DFT results

When AsCdGeP [C2] is calculated with HSE, the relative energy vs. Cc ordering is 3.307 meV per atom. We ran TM on Zn3FeS4 [I-42m] and found that its average DOS within approximately ±0.2 eV of the Fermi level is 0.535 states/eV per atom, its spin polarisation of the electronic states near the Fermi level is -99.99 % and its largest atomic spin magnetic moment is 3.261 μB. We ran HSE on an AsHgS3Tl(111) slab [Cmce] (terminated by S (out of TlS) over Hg, S, As (out of AsS), S (out of AsS), As (out of AsS), S, Hg, S (out of AsS), Tl, Tl (out of TlS) and S, from the bulk band edges) and found that its E_vac − E_CBM is 4.22 eV. When PaS6Tl5 [C2/m] is calculated with r²SCAN+rVV10, the formation energy per atom is -0.78 eV/atom. We ran r²SCAN on Li3SrMnN3 [R-3] (at 600 K) and found that its phonon thermal conductivity is 2.3 W m-1 K-1, its κL (isotopically pure) is 2.3 W m-1 K-1, its κL at 100 nm grain size is 1.9 W m-1 K-1, its lattice thermal diffusivity (D_lat) is 0.71 mm²/s, its constant-volume volumetric heat capacity ρc_v is 3.28 MJ/(m³ K) and its heat-capacity-weighted mean anharmonic linewidth relative to frequency (%) is 5.0. We ran r²SCAN on La2TaIr3 [R-3m] and found that its shortest Ta–Ir distance is 2.65 angstrom and its shortest La–Ir distance is 3.06 angstrom. We ran HISS on W [Pm-3n] and found that its calculated band-gap energy is 0.00 eV. Measurements on it find a band gap of 0 eV (β, a metal, no gap). When Au5Li3 [Cmmm] is calculated with r²SCAN, the shortest Li–Au distance is 2.62 angstrom and the distance between nearest gold atoms is 2.75 angstrom. We ran r²SCAN with HSE06's shift on amorphous Ge28As22Se36Te14 (remark: a learned potential made the glass) and found that its index of refraction at 1550 nm is 3.244. We ran r²SCAN on AlCu [P2_12_12_1] and found that its cell volume per atom is 13.3 Å³ per atom. In experiments on AlCu (C2/m), the volume is 14.03 Å³/atom (diffraction). We ran B3LYP on hexagonal-diamond Ge and found that its calculated band-gap energy is 0.88 eV. When CoFe3Sb4Ti4 [P-43m] is calculated with r²SCAN, the shear modulus of elasticity is 66 GPa and the Young's modulus is 166 GPa.